Computed values

Task: estimate the DFT (r2SCAN) result for Rh4Pt8In (space group C2/m).
Answer: volume 15.2 Å³ per atom

Task: estimate the HSE12 result for NiAs-type MgSe (space group P63/mmc) (+1.5% biaxial strain in the (0001) plane).
Answer: volume 20.7 Å³ per atom

Task: estimate the DFT (r2SCAN) result for AgCu$_2$CaAs$_2$ (space group P$\bar{3}$m1, trigonal).
Answer: volume 18.2 Å³ per atom

Task: estimate the DFT (r2SCAN) result for Al$_5$Pt$_3$Tb$_2$ (space group Cmc2$_1$, orthorhombic).
Answer: volume 18.1 Å³ per atom

Q: What does r2SCAN+U give for Ni$_2$LiP$_3$O$_{10}$ (space group P2$_1$/m, monoclinic)?
A: The volume is 10.6 Å³ per atom.
When it is measured, the volume is 10.55 Å³/atom (298 K, diffraction).

Q: What does DFT (r2SCAN) give for SrYNi2Si4 (space group Amm2)?
A: The volume is 17.1 Å³ per atom.

Task: estimate the hybrid DFT (HSE06) result for TaTl$_3$Te$_4$ (space group I$\bar{4}$3m, cubic).
Answer: volume 37.4 Å³ per atom

Q: What does r2SCAN+rVV10 give for ZnHfS3 (space group Pnma) (no spin)?
A: The volume is 21.2 Å³ per atom.